First-principles data

PtV3Hf2 [R-3m] (uniaxial strain ∥ [0001]: -0.75%) was studied in PET-OMAD-S (machine-learned potential) (remark: without LO-TO splitting), where its highest phonon wavenumber at q = 0 (without LO–TO splitting) equals 323 1/cm.
As measured, PtS2 (P-3m1) has a highest zone-centre phonon of 343 cm⁻¹ (film, Raman). 1T-PtS2 was studied in r2SCAN+rVV10 (remark: without LO-TO splitting), where its highest phonon wavenumber at q = 0 (without LO–TO splitting) equals 344 1/cm.
Within PET-OMAD-S+D3(BJ) (machine-learned potential), HgAg2GeSe3Te [Cm] (at a pressure of 3 GPa) (remark: without LO-TO splitting) is found to have a highest phonon wavenumber at q = 0 (without LO–TO splitting) of 302 1/cm.
When RhPdO2 (R-3m) is measured, the highest zone-centre phonon is 664 cm⁻¹ (delafossite, A1g, highest of Raman-active modes only, Raman scattering). Within r2SCAN, RhPdO2 [R-3m] (remark: without LO-TO splitting) is found to have a highest phonon wavenumber at q = 0 (without LO–TO splitting) of 677 1/cm.
GeC [P63/mmc] (-3.6% axial strain along [0001] at fixed cross-section) was studied in LDA (remark: without LO-TO splitting), where its highest phonon wavenumber at q = 0 (without LO–TO splitting) equals 895 1/cm.
AlGa2P2As [P-3m1] (lattice fixed to that of In2AlP2As) was studied in PBEsol (remark: without LO-TO splitting), where its highest phonon wavenumber at q = 0 (without LO–TO splitting) equals 224 1/cm.
Within PET-OMAD-S (machine-learned potential), SnCu3 [P63/mmc] (sheared by +2.25% between the [1-100] and [11-20] axes) (remark: without LO-TO splitting) is found to have a highest phonon wavenumber at q = 0 (without LO–TO splitting) of 221 1/cm.
Within HSEsol, MgRaPH [P3m1] (remark: without LO-TO splitting) is found to have a highest phonon wavenumber at q = 0 (without LO–TO splitting) of 999 1/cm.